First-principles data

Calculations on MoIr3 (space group P63/mmc) with r²SCAN yield an average volume per atom of 14 Å³/atom. In the lab, MoIr3 (P63/mmc) shows a volume of 14.29 Å³/atom (diffraction).
Calculations on the Sr-Y-Cu compound SrYCu₁₀ (space group Pmmm) with r²SCAN yield a net magnetization of 0.0 μ_B/atom.
Calculations on ScZrN (space group P-6m2) (+0.75% biaxial strain in the (11-20) plane) with GGA-PBEsol yield a lowest zone-center optical phonon frequency (negative if imaginary) of 43.23 cm-1.
Calculations on Ir4As4TeSe3 (space group R3) with TPSS yield an average electron effective mass of 0.79 mₑ.
With r²SCAN, we obtain for Ba3Sr4Ge13 (space group P21/m) a D_calc of 5.25 g/cm3, a ΔE vs. competing phases of 49 meV atom⁻¹, a crystal binding energy relative to isolated atoms of 3.75 eV atom⁻¹ and a density of states at the Fermi level of 0.19 per eV per atom.
Calculations on the titanium aluminum nitride Ti₆Al₂N (space group I4/mmm) with r²SCAN yield a net magnetization of 0.1 μ_B/atom.
Calculations on the barium scandium tungsten oxide Ba₆Sc₂W₃O₁₈ (space group R3̄m) with r²SCAN yield an energy above the convex hull of 0.0 meV atom⁻¹, a crystal binding energy relative to isolated atoms of 6.43 eV atom⁻¹, a D_calc of 7.14 g/cm3 and a ΔEf with SOC of -3.140 eV atom⁻¹.
With GGA-PBEsol, we obtain for the Ir-Cu-Al compound IrCu₂Al₃ (space group P3̄m1) an E_form of -0.5 eV atom⁻¹.